Computed values

PbScO2F (Cmcm) | r²SCAN+rVV10 | magnetization M 0.00 μB/atom
fluorite-type Ga2Au, uniaxial strain ∥ [001]: -2.4% | DFT-PBEsol | crystallographic density Dx 9.946 g/cc | mean nearest-neighbour distance 2.633 Å | shortest Ga–neighbor distance in the first coordination shell 2.633 Å | maximum first-shell Ga–neighbour separation r_max 2.633 Å | mean transverse strain ε_trans 1.060 %
B4 zinc(II) oxide, at 2 GPa | DFT-PBEsol | computed E_gap 0.70 eV [expt.: ZnO (wurtzite, P63mc) at ambient pressure: band gap 3.37 eV (bulk)]
Fe2HfN3 (R3m) | DFT-r2SCAN | crystallographic density Dx 7.92 g/cc | energy above the convex hull of competing phases 75 meV atom⁻¹ | cohesive energy per atom 5.74 eV atom⁻¹
strontium yttrium sulfide (SrY2S4) (Pnma) | r²SCANh | E_form -2.50 eV atom⁻¹
fluorite cadmium(II) fluoride, biaxially strained by +1.6% in the (001) plane | DFT-PBEsol | volume per atom 13.2 Å^3/atom [expt.: unstrained CdF2 (Fm-3m): volume 13.03 Å³/atom (diffraction)]
Fe2Cs4O3Te2 (P-3m1) | DFT-HSE06 | volume per atom 34.3 Å^3/atom
CdBaOTe (Cmc2_1) | DFT-r2SCAN | E_form -1.71 eV atom⁻¹
bismuth iridium sulfide (BiIrS3) (Pnma) | DFT-HSE06 | computed min. direct gap 1.83 eV
ordered Mg0.5Cd0.5O (Fd-3m) | DFT-r2SCAN | electron density-of-states effective mass 0.254 m_0 | smallest principal value of the conduction-band effective mass tensor 0.26 m_0 | electron effective mass in the heaviest direction 0.26 m_0 | interband spacing to the next-higher band at the electron band edge 3.48 eV | hole density-of-states effective mass 6.567 m_0 | lowest hole effective mass in any crystal direction 2.183 m_0
CsCuCl5 (C2/c) | DFT-PBE | crystallographic density Dx 2.65 g/cc | energy above the convex hull of competing phases 50 meV atom⁻¹ | cohesive energy per atom 2.45 eV atom⁻¹
NaAuF6 (R-3) | DD-r²SCANH with spin-orbit coupling | DD-r²SCANH direct–fundamental gap difference Eg,dir − Eg 0.00 eV
Zr3CON (Imm2) | DFT-PBEsol | e-ph-limited resistivity at 300 K, minimised over current direction 11.68 uOhm cm | ratio of the resistivity along the least conductive direction to that along the most conductive 2.31 | ρ(300 K) for 8 nm × 8 nm wire 17.7 uOhm cm
lanthanum thallium hydride (La2TlH2) (I4/mmm) | DFT-r2SCAN | magnetization M 0.00 μB/atom
copper scandium oxide (Cu6ScO8) (Fm-3m) | DFT-r2SCAN | E_form -1.24 eV atom⁻¹
rubidium ruthenium niobium oxide (Rb2RuNbO6) (R-3) | DFT-r2SCAN | maximum local magnetic moment 1.36 Bohr magnetons | spontaneous magnetization 0.00 T | min(E_non-FM) − EFM -208 meV per magnetic atom
radium barium manganese oxide (RaBa2Mn2O8) (R-3m) | DFT-r2SCAN | crystallographic density Dx 5.95 g/cc | energy above the convex hull of competing phases -1 meV atom⁻¹ | cohesive energy per atom 5.21 eV atom⁻¹
Sb2S3 (Pnma), sheet, 1 layer | PET-OMAD-S+D3(BJ) (machine-learned potential) | cleaving energy 0.82 J/m²
scandium indium selenide (ScIn2Se2) (R-3m) | r²SCAN+rVV10 | computed E_gap 0.00 eV
RuNi (R-3m) | DFT-PBEsol (remark: without LO-TO splitting) | highest phonon wavenumber at q = 0 (without LO–TO splitting) 248 cm-1
Hg3Te2Cl2 (I2_13) | r²SCAN with spin-orbit coupling | r2SCAN spin splitting at the valence band maximum 7 meV | CBM spin splitting (r2SCAN) 15 meV | valley splitting energy at the top of the valence band with the r2SCAN meta-GGA 0.000 meV
Ba2TlSn4Bi intermetallic (R-3m) | r²SCAN+rVV10, for the best-conducting or the mean polarisation | lowest plasmon excitation energy (polarization-averaged or polarized along the best-conducting direction) 10.87 eV
beryllium-doped 4H-SiC with a doping concentration of 10^20.5 cm⁻³, grown at 2200 °C and anion share 1 | VASP (PBEsol) | dopant chemical potential relative to saturation 0.399 eV
Ge2SiSe3 (Cm) | DFT-HSE06 | computed E_gap 0.39 eV
CuBrCl (Cm) | r²SCAN+rVV10 | magnetization M 0.00 μB/atom
InYSSe2 (R3m), nanosheet, 3L | PBE+D3(BJ) (remark: doubtful) | surface ionization potential 6.90 eV
ordered Sn0.5Ge0.5Se, nanosheet, biaxial in-plane strain ε = +4.5% | r²SCAN+rVV10 | strain energy 23.33 meV atom⁻¹ | average in-plane stress (tensile positive) 3.275 N/m
ordered PbZr0.5Ti0.5O3 (I4mm) | a calculation of effective masses (r²SCAN on HSE06's structure, without spin-orbit coupling) | r²SCAN mean hole effective mass mh* 0.58 m_0 | electron density-of-states effective mass 2.42 m_0 | smallest principal value of the conduction-band effective mass tensor 0.70 m_0 | electron effective mass in the heaviest direction 48.53 m_0 | interband spacing to the next-higher band at the electron band edge 0.93 eV | hole density-of-states effective mass 1.01 m_0
cesium silver scandium fluoride (Cs2AgScF6) (Fm-3m) | DFT-r2SCAN (remark: without LO-TO splitting) | highest phonon wavenumber at q = 0 (without LO–TO splitting) 506 cm-1
MgTe doped to 10^19.4 cm⁻³ with nitrogen and grown at 300 °C in 10^0 bar of hydrogen with the anion chemical potential a fraction 0.31 of the way from the anion-poor to the anion-rich limit | VASP (PBEsol with hybrid band edges) (remark: an upper limit) | log10 of the free hole concentration p in cm⁻³ 0.0000
pyroxmangite (manganese metasilicate) | r²SCAN+U | crystallographic density Dx 3.75 g/cc | energy above the convex hull of competing phases -5 meV atom⁻¹ [expt.: MnSiO3 (rhodonite, triclinic, P-1): density 3.72 g/cm³]
Fe4Pt intermetallic (R-3m) | DFT-r2SCAN | magnetization M 2.43 μB/atom